Q: What does PBEsol + SOC give for TaSi2 in I4/mmm?
A: The electron-phonon coupling strength is 0.29, the share of the total EPC constant due to the three lowest-frequency phonon branches is 40 %, the superconducting transition temperature is 0.00 K, the anisotropic superconducting transition temperature is 0.00 K, the phonon-enhanced Sommerfeld coefficient is 2.5 mJ/(K² mol of formula units) and the spin-summed density of states at the Fermi energy is 0.27 per eV per atom.
In experiments on TaSi2 (P6222), the Sommerfeld coefficient is 3.21 mJ/(mol K²) (low-temperature specific heat). In experiments on TaSi2 (P6422), the superconducting temperature is 0.35 K (on a single crystal).

Q: What does DFT-r2SCAN give for dhcp copper?
A: The electron-phonon coupling strength is 0.14, the share of the total EPC constant due to the three lowest-frequency phonon branches is 34 %, the superconducting transition temperature is 0.00 K, the anisotropic superconducting transition temperature is 0.00 K, the phonon-enhanced Sommerfeld coefficient is 0.79 mJ/(K² mol of formula units) and the spin-summed density of states at the Fermi energy is 0.30 per eV per atom.
In the lab, Cu (Fm-3m) shows an electron–phonon coupling constant of 0.13 (average over Fermi surface) and a Sommerfeld coefficient of 0.7 mJ/(mol K²) (ac calorimetry).

Task: estimate the DFT-r2SCAN result for YB4 in P4/mbm.
Answer: electron-phonon coupling strength 0.23, share of the total EPC constant due to the three lowest-frequency phonon branches 10 %, superconducting transition temperature 0.00 K, anisotropic superconducting transition temperature 0.00 K, phonon-enhanced Sommerfeld coefficient 1.4 mJ/(K² mol of formula units) and spin-summed density of states at the Fermi energy 0.10 per eV per atom
When it is measured, the Sommerfeld coefficient is 1.45 mJ/(mol K²) (tetragonal, single crystal, specific heat).

Q: What does PBEsol + SOC give for LaIrGe3 in I4mm?
A: The electron-phonon coupling strength is 0.31, the share of the total EPC constant due to the three lowest-frequency phonon branches is 25 %, the superconducting transition temperature is 0.00 K, the anisotropic superconducting transition temperature is 0.00 K, the phonon-enhanced Sommerfeld coefficient is 4.6 mJ/(K² mol of formula units) and the spin-summed density of states at the Fermi energy is 0.30 per eV per atom.
Measurements on it find a Sommerfeld coefficient of 4 mJ/(mol K²) (below 8 K, from the heat capacity, on a polycrystal).

Q: What does DFT-r2SCAN give for Ti2AlC MAX phase in P63/mmc?
A: The electron-phonon coupling strength is 0.16, the share of the total EPC constant due to the three lowest-frequency phonon branches is 14 %, the superconducting transition temperature is 0.00 K, the anisotropic superconducting transition temperature is 0.00 K, the phonon-enhanced Sommerfeld coefficient is 3.3 mJ/(K² mol of formula units) and the spin-summed density of states at the Fermi energy is 0.30 per eV per atom.
In experiments on it, the Sommerfeld coefficient is 4.6 mJ/(mol K²) (MAX phase, low-temperature heat capacity).